Reported measurements

Cs2AgBiBr6 (cubic double perovskite, Fm-3m, 40 atoms per cell, powder X-ray diffraction) by measurement -> cell volume V 1424 Å³